First-principles data

Ba5AuSb3 in P63/mcm, (0001) surface
functional: r2SCAN
surface energy: 0.45 J/m²

CaMnAs2 in Fmm2
functional: r2SCAN
largest spin moment within a sphere: 3.83 μB
mean spin splitting in the top 1 eV of filled states: 0.008 eV
mean spin splitting in the bottom 1 eV of empty states: 0.006 eV
best other order less best altermagnet: 1.2 meV per magnetic atom

MnCoZnGa in I-42m
functional: r2SCAN
plasma frequency: 3.30 eV
rms Fermi velocity: 4.00 ×10⁵ m/s
resistivity times mean free path: 20.6 ×10⁻¹⁶ Ω m²
lowest plasma frequency: 2.80 eV
highest plasma frequency: 3.53 eV
resistivity times mean free path along best axis: 18.9 ×10⁻¹⁶ Ω m²

GaTaO4 in Pbcn
functional: r2SCAN
energy above hull: 18 meV/atom
cohesive energy: 6.36 eV/atom
density: 8.26 g/cm³
formation energy with spin-orbit coupling: -2.667 eV/atom

AgTi3 in P4/nmm, tetragonal
functional: PBEsol
density of states within about 0.2 eV of the Fermi level: 1.127 states/eV per atom

Cu2BrCl3 in C2/m
functional: r2SCAN+U+rVV10
volume: 22.0 Å³ per atom

BiFeO3 in Pna21
functional: r2SCAN+U
volume: 13.6 Å³ per atom
measured: BiFeO3 (R3c): volume = 12.47 Å³/atom (295 K, diffraction)

FScSe in C2/m, monoclinic, +1.5% biaxial strain in the (001) plane
functional: HSE06+D3
lowest optical phonon at the zone centre (negative if imaginary): 86.67 cm⁻¹